Calculated properties

PET-OMAD-S (machine-learned potential) gives cubic Ga4AsN3 (P-43m, No. 215) a shear modulus (Hill average) of 67.50 GPa, a Young's modulus (Hill average) of 173.1 GPa, a highest zone-centre vibration of the computed cell of 522.5 cm⁻¹, an energy of mixing from GaAs and GaN in the F-43m structure of 272.4 meV/atom, a Poisson's ratio (Hill average) of 0.282 and a Vickers hardness (empirical estimate) of 10.19 GPa.
PET-OMAD-S (machine-learned potential) predicts that LaInGe (P63/mmc) has a shear modulus (Hill average) of 26.66 GPa, a Young's modulus (Hill average) of 69.47 GPa, a Poisson's ratio (Hill average) of 0.303, a longitudinal speed of sound in a polycrystal of 3.678 km/s, a transverse speed of sound in a polycrystal of 1.955 km/s and an elastic Debye temperature of 219.8 K.
PET-OMAD-S (machine-learned potential) gives zircon-type LuVO4 (I41/amd) a shear modulus (Hill average) of 48.74 GPa, a Young's modulus (Hill average) of 127.6 GPa, an elastic constant C11 of 195.1 GPa, an elastic constant C12 of 61.25 GPa, an elastic constant C13 of 60.38 GPa and an elastic constant C33 of 256.6 GPa.
DFT (PBEsol) predicts that tetragonal BaCu2S2 (I4/mmm, No. 139) has a shear modulus (Hill average) of 35.31 GPa, a Young's modulus (Hill average) of 91.90 GPa, an elastic constant C11 of 146.6 GPa, an elastic constant C12 of 31.34 GPa and an elastic constant C13 of 53.04 GPa.
As measured, Al (Fm-3m) at ambient pressure has a shear modulus of 26 GPa (typical value). As measured, Al (face-centered cubic, Fm-3m) at ambient pressure has a Poisson's ratio of 0.34. As measured, Al (fcc, Fm-3m) at ambient pressure has a Young's modulus of 68.9 GPa (298 K), a C11 of 108 GPa (single crystal, 298 K), a C12 of 61 GPa (single crystal, 298 K) and a C44 of 28.3 GPa (single crystal). PET-OMAD-S (machine-learned potential) predicts that Al (Fm-3m) (at 5 GPa) has a shear modulus (Hill average) of 45.95 GPa, a Young's modulus (Hill average) of 120.3 GPa, an elastic constant C11 of 154.4 GPa, an elastic constant C12 of 80.87 GPa, an elastic constant C44 of 53.34 GPa and a Poisson's ratio (Hill average) of 0.310.
DFT (PBEsol) predicts that Al4Sb3P (P-43m) has a shear modulus (Hill average) of 31.92 GPa, a Young's modulus (Hill average) of 81.39 GPa, a highest zone-centre vibration of the computed cell of 362.6 cm⁻¹, an energy of mixing from AlSb and AlP in the F-43m structure of 47.34 meV/atom, a Poisson's ratio (Hill average) of 0.275 and a Vickers hardness (empirical estimate) of 4.820 GPa.
DFT (PBEsol) predicts that rhombohedral YTlS2 (R-3m, No. 166) has a shear modulus (Hill average) of 29.41 GPa, a Young's modulus (Hill average) of 74.12 GPa, an elastic constant C11 of 92.36 GPa, an elastic constant C12 of 26.57 GPa and an elastic constant C13 of 33.90 GPa.
Experimentally, CaTiO3 (Pnma) has a shear modulus of 105.5 GPa (polycrystal, pulse-echo ultrasonics). DFT (PBEsol) gives CaTiO3 (R-3) a shear modulus (Hill average) of 63.11 GPa, a Young's modulus (Hill average) of 165.7 GPa, an elastic constant C11 of 273.1 GPa, an elastic constant C12 of 133.7 GPa and an elastic constant C13 of 83.88 GPa.
When CaF2 (Fm-3m) is measured, the shear modulus is 42.7 GPa, the Young's modulus is 110 GPa (295.5 K, Hill average of single-crystal constants), the C11 is 164.2 GPa (single crystal, 298 K), the C12 is 46 GPa (293 K) and the C44 is 34.7 GPa (fluorite, single crystal, 293 K, ultrasonic). DFT (PBEsol) predicts that cubic CaF2 (Fm-3m, No. 225) has a shear modulus (Hill average) of 42.21 GPa, a Young's modulus (Hill average) of 109.0 GPa, an elastic constant C11 of 166.8 GPa, an elastic constant C12 of 47.05 GPa and an elastic constant C44 of 33.30 GPa.
DFT (PBEsol) predicts that rhombohedral LaOF (R-3m, No. 166) has a shear modulus (Hill average) of 53.91 GPa, a Young's modulus (Hill average) of 140.7 GPa, an elastic constant C11 of 195.7 GPa, an elastic constant C12 of 88.70 GPa and an elastic constant C13 of 83.36 GPa.
PET-OMat-S (machine-learned potential) predicts that tetragonal CoPdSi2 (P4mm, No. 99) has a shear modulus (Hill average) of 66.61 GPa, a Young's modulus (Hill average) of 176.9 GPa, a Poisson's ratio (Hill average) of 0.328, a longitudinal speed of sound in a polycrystal of 6.033 km/s, a transverse speed of sound in a polycrystal of 3.053 km/s and an elastic Debye temperature of 434.8 K.
As measured, LiCl (Fm-3m) has a shear modulus of 19.26 GPa (rock salt, 295 K, Hill average of measured single-crystal constants, ultrasonic pulse), a Young's modulus of 47.97 GPa (NaCl structure, polycrystal, 298 K, Voigt-Reuss-Hill average of single-crystal constants, from single-crystal elastic constants), a C11 of 49.27 GPa (single crystal, 300 K), a C12 of 22.8 GPa (rock-salt, single crystal, 298 K) and a C44 of 24.95 GPa (single crystal, 295 K). DFT (PBE) gives rock-salt LiCl (Fm-3m) a shear modulus (Hill average) of 22.59 GPa, a Young's modulus (Hill average) of 54.84 GPa, an elastic constant C11 of 56.78 GPa, an elastic constant C12 of 19.52 GPa and an elastic constant C44 of 25.69 GPa.
DFT (PBEsol) predicts that rock-salt BaSe (Fm-3m) (at 2 GPa) has a shear modulus (Hill average) of 24.85 GPa, a Young's modulus (Hill average) of 63.79 GPa, an elastic constant C11 of 117.0 GPa, an elastic constant C12 of 15.17 GPa and an elastic constant C44 of 14.68 GPa.
DFT (LDA) predicts that RbKTe (F-43m) has a shear modulus (Hill average) of 6.21 GPa, a Young's modulus (Hill average) of 16.42 GPa, a highest zone-centre vibration of the computed cell of 102.5 cm⁻¹, an energy of mixing from K2Te and Rb2Te in the Fm-3m structure of 7.948 meV/atom, a Poisson's ratio (Hill average) of 0.321 and a longitudinal speed of sound in a polycrystal of 2.761 km/s.
In the lab, AlCu (C2/m) shows a Young's modulus of 155 GPa. MACE-MPA-0 (machine-learned potential) predicts that hexagonal AlCu (P6_3/mmc, No. 194) has a shear modulus (Hill average) of 53.09 GPa, a Young's modulus (Hill average) of 138.8 GPa, an elastic constant C11 of 175.2 GPa, an elastic constant C12 of 81.48 GPa, an elastic constant C13 of 84.65 GPa and an elastic constant C33 of 238.5 GPa.
DFT (PBEsol) gives rhombohedral ordered Al0.5In0.5N (R-3m, No. 166) a shear modulus (Hill average) of 134.7 GPa, a Young's modulus (Hill average) of 334.2 GPa, an elastic constant C11 of 411.4 GPa, an elastic constant C12 of 133.4 GPa and an elastic constant C13 of 93.29 GPa.
DFT (PBEsol) gives rhombohedral NaYS2 (R-3m, No. 166) a shear modulus (Hill average) of 31.82 GPa, a Young's modulus (Hill average) of 78.40 GPa, an elastic constant C11 of 111.2 GPa, an elastic constant C12 of 29.10 GPa and an elastic constant C13 of 25.29 GPa.
EAM (force field) gives orthorhombic Ni2Cu3 (Immm, No. 71) a shear modulus (Hill average) of 61.06 GPa and a Young's modulus (Hill average) of 161.4 GPa.
PET-OMAD-S (machine-learned potential) gives hexagonal NaNbS2 (P6_3/mmc, No. 194) a shear modulus (Hill average) of 47.22 GPa, a Young's modulus (Hill average) of 117.6 GPa, an elastic constant C11 of 154.9 GPa, an elastic constant C12 of 58.05 GPa, an elastic constant C13 of 34.94 GPa and an elastic constant C33 of 134.0 GPa.
As measured, unstrained ZnO (P63mc) has a Young's modulus of 129 GPa (approximate, value used for microwire) and a longitudinal speed of sound of 6.4 km/s (300 K). As measured, unstrained ZnO (wurtzite, P63mc) has a Poisson's ratio of 0.35 (single crystal, average computed from measured stiffnesses). As measured, unstrained ZnO (zincite, P63mc) has a shear modulus of 44.2 GPa (polycrystal, 298 K, 99% dense, ultrasonic interferometry). DFT (PBEsol) gives ZnO (F-43m) (-1% uniaxial strain along [001]) a shear modulus (Hill average) of 38.68 GPa, a Young's modulus (Hill average) of 106.7 GPa, an energy relative to the unstrained cell of 0.266 meV/atom, a Poisson's ratio (Hill average) of 0.380 and a longitudinal speed of sound in a polycrystal of 5.892 km/s.
PET-OMAD-S (machine-learned potential) gives rhombohedral ordered Mg0.5Cd0.5Te (R3m, No. 160) a shear modulus (Hill average) of 11.12 GPa, a Young's modulus (Hill average) of 30.40 GPa, an elastic constant C11 of 56.68 GPa, an elastic constant C12 of 30.71 GPa, an elastic constant C13 of 27.06 GPa and an elastic constant C33 of 59.00 GPa.
Experiment gives AlN (P63mc) a shear modulus of 137 GPa (ceramic, 298 K) and a Young's modulus of 308 GPa (ceramic, 298 K, dense). DFT (PBEsol) predicts that cubic AlN (F-43m, No. 216) has a shear modulus (Hill average) of 119.0 GPa, a Young's modulus (Hill average) of 298.4 GPa, an elastic constant C11 of 287.5 GPa, an elastic constant C12 of 158.5 GPa, an elastic constant C44 of 179.3 GPa and a highest zone-centre vibration of the computed cell of 705.0 cm⁻¹.
PET-OMAD-S (machine-learned potential) predicts that cubic PtCu3 (Pm-3m, No. 221) (4.5 GPa) has a shear modulus (Hill average) of 65.53 GPa, a Young's modulus (Hill average) of 176.8 GPa, an elastic constant C11 of 242.4 GPa, an elastic constant C12 of 170.6 GPa, an elastic constant C44 of 97.99 GPa and a Poisson's ratio (Hill average) of 0.349.
MACE-MPA-0 (machine-learned potential) gives B2 TiRu (Pm-3m) a shear modulus (Hill average) of 101.9 GPa, a Young's modulus (Hill average) of 266.7 GPa, an elastic constant C11 of 418.4 GPa, an elastic constant C12 of 138.4 GPa and an elastic constant C44 of 82.26 GPa.
Experiment gives HgTe (F-43m) a shear modulus of 14.7 GPa, a Young's modulus of 39.4 GPa (290 K, Hill average from single-crystal stiffnesses), a C11 of 54.1 GPa (300 K), a C12 of 38.1 GPa (zincblende, 290 K), a C44 of 22.2 GPa and a Poisson's ratio of 0.344 (isotropic average of measured elastic constants). PET-OMAD-S (machine-learned potential) gives zinc blende HgTe a shear modulus (Hill average) of 8.70 GPa, a Young's modulus (Hill average) of 24.23 GPa, an elastic constant C11 of 42.45 GPa, an elastic constant C12 of 34.89 GPa, an elastic constant C44 of 15.05 GPa and a Poisson's ratio (Hill average) of 0.392.
In the lab, NaBr (Fm-3m) shows a shear modulus of 11.6 GPa, a Young's modulus of 29 GPa, a C11 of 39.7 GPa (NaCl type, single crystal, 298 K), a C12 of 9.7 GPa (rock-salt, single crystal, 293 K) and a C44 of 10.15 GPa (NaCl type, single crystal, 298 K, adiabatic). PET-OMAD-S (machine-learned potential) predicts that rock salt NaBr (Fm-3m, No. 225) has a shear modulus (Hill average) of 12.31 GPa, a Young's modulus (Hill average) of 30.83 GPa, an elastic constant C11 of 44.69 GPa, an elastic constant C12 of 8.74 GPa, an elastic constant C44 of 9.52 GPa and a highest zone-centre vibration of the computed cell of 149.9 cm⁻¹.
In experiments on AuCu3 (Pm-3m), the C11 is 190.7 GPa (single crystal), the C12 is 135 GPa (L1_2, single crystal, 298 K) and the C44 is 66.3 GPa (fcc, single crystal, ordered). In experiments on AuCu3 (fcc, Fm-3m), the Young's modulus is 114.74 GPa (polycrystal). PET-OMAD-S (machine-learned potential) predicts that auricupride (AuCu3) has a shear modulus (Hill average) of 48.43 GPa, a Young's modulus (Hill average) of 131.3 GPa, an elastic constant C11 of 191.4 GPa, an elastic constant C12 of 130.9 GPa, an elastic constant C44 of 66.40 GPa and a Poisson's ratio (Hill average) of 0.355.
Experiment gives ScRu (Pm-3m) a Young's modulus of 155 GPa (B2). PET-OMAD-S (machine-learned potential) gives CsCl-type ScRu a shear modulus (Hill average) of 48.80 GPa, a Young's modulus (Hill average) of 131.3 GPa, an elastic constant C11 of 227.2 GPa, an elastic constant C12 of 98.07 GPa, an elastic constant C44 of 40.43 GPa and a highest zone-centre vibration of the computed cell of 270.1 cm⁻¹.
In experiments on LiNbO3 (R3c) at ambient pressure, the Young's modulus is 170 GPa and the C11 is 203 GPa (single crystal, constant field). In experiments on LiNbO3 (trigonal, R3c) at ambient pressure, the shear modulus is 66.86 GPa (single crystal, 298 K, Hill average of single-crystal constants, adiabatic, ultrasonic pulse), the C12 is 53 GPa (single crystal, 298 K), the C13 is 75 GPa (single crystal, 293 K, ultrasonic) and the C33 is 245 GPa (single crystal, 298 K). PET-OMAD-S (machine-learned potential) predicts that trigonal LiNbO3 (8 GPa) has a shear modulus (Hill average) of 69.73 GPa, a Young's modulus (Hill average) of 180.2 GPa, an elastic constant C11 of 229.8 GPa, an elastic constant C12 of 79.92 GPa, an elastic constant C13 of 110.9 GPa and an elastic constant C33 of 244.4 GPa.
PET-OMAD-S (machine-learned potential) predicts that tetragonal RhCuAl2 (P4/mmm, No. 123) has a shear modulus (Hill average) of 64.08 GPa, a Young's modulus (Hill average) of 168.7 GPa, an elastic constant C11 of 211.8 GPa, an elastic constant C12 of 117.9 GPa, an elastic constant C13 of 136.1 GPa and an elastic constant C33 of 178.0 GPa.
Experimentally, unstrained BAs (cubic, F-43m) has a Young's modulus of 388 GPa (single crystal) and a Poisson's ratio of 0.22. Experimentally, unstrained BAs (zinc blende, F-43m) has a shear modulus of 128 GPa (single crystal, from measured elastic constants). DFT (PBEsol) predicts that c-BAs (+0.8% strain applied along the [001] axis) has a shear modulus (Hill average) of 128.1 GPa, a Young's modulus (Hill average) of 293.3 GPa, an energy relative to the unstrained cell of 0.661 meV/atom, a uniaxial stress, positive in tension of 1.993 GPa and a Poisson's ratio (Hill average) of 0.145.
PET-OMAD-S (machine-learned potential) gives tetragonal Y2AsPO8 (I-4m2, No. 119) a shear modulus (Hill average) of 58.67 GPa, a Young's modulus (Hill average) of 153.7 GPa, a highest zone-centre vibration of the computed cell of 998.7 cm⁻¹, an energy of mixing from YPO4 and YAsO4 in the I41/amd structure of 7.974 meV/atom, a Poisson's ratio (Hill average) of 0.310 and a longitudinal speed of sound in a polycrystal of 6.858 km/s.